Calculated properties

With r2SCAN meta-GGA, we obtain for MnIr3 (Pm-3m) (remark: metallic, and in good metals electrons carry most of the heat) a carrier thermal conductivity LσT at 300 K calculated with PBEsol of 39 W m⁻¹ K⁻¹, a Pugh's ratio B/G of 1.76, a speed of longitudinal sound waves of 5.17 km/s, a transverse sound velocity of 2.94 km/s, a v_m of 3.27 km/s, a characteristic Debye temperature Θ of 405 K and a theoretical minimum κ_L of 1.1 W m⁻¹ K⁻¹.

With r2SCAN meta-GGA, we obtain for RbHgPdF6 (C2) a mean atomic volume of 19.2 Å³ per atom.

Calculations on magnesium metagermanate ilmenite (under uniaxial strain of -1% in the [0001] direction) with DFT (PBEsol) yield a softest optical mode frequency at q = 0 (negative if unstable) of 199.1 cm^-1, an average high-frequency dielectric constant of 3.677, an isotropically averaged refractive index n(λ → ∞) of 1.917 and a n_e − n_o of -0.097. As measured, unstrained MgGeO3 (phase not stated) has a refractive index of 1.741 (at 589 nm, least principal value).

With r2SCAN meta-GGA, we obtain for monoclinic strontium monoaluminate (-1.5% biaxial strain parallel to (100)) a calculated lowest direct bandgap of 5.057 eV. When unstrained SrAl2O4 (P21) is measured, the band gap is 6.5 eV.

Calculations on hexagonal boron nitride with r²SCAN0 yield a calculated lowest direct bandgap of 7.109 eV. In experiments on BN (hexagonal (layered), P63/mmc), the smallest direct gap is 6.42 eV (film, 300 K, photocurrent excitation spectroscopy).

With r2SCAN meta-GGA, we obtain for NiMgSrGe2 (I-4m2, No. 119) a volume-normalized absorption cross section of a small nanosphere in water (400–700 nm) of 18 μm²/μm³ and a volume-normalized absorption cross section of a small nanosphere in water (700–1350 nm) of 10 μm²/μm³.

With BEEF-vdW, we obtain for B3 beryllium selenide a calculated E_g (direct) of 4.27 eV. In experiments on it, the smallest direct gap is 5.5 eV (zincblende, direct gap at zone centre).

Calculations on Cmm2 V2MoO8(010) on P4mm BaTiO3(110) with r²SCAN+rVV10 yield a minimum distance across the interface d_min of 1.79 Å.

With r2SCAN meta-GGA, we obtain for PrOs2Si2 (I4/mmm) a mass density of 10.92 g/cm^3, a formation energy with respect to competing phases of -94 meV per atom and a total DOS at the Fermi energy of 0.46 per eV per atom.

Calculations on GeV4Te4S4 (F-43m, No. 216) with r2SCAN meta-GGA yield a m_e* of 0.26 m₀.

With HSE06 hybrid DFT, we obtain for Pt3CoCa2 (R-3m, No. 166) (remark: not the ground state) a softest optical mode frequency at q = 0 (negative if unstable) of 65.06 cm^-1.

With mBEEF, we obtain for W4Ta (I4/mmm, No. 139) a mean atomic volume of 15.7 Å³ per atom.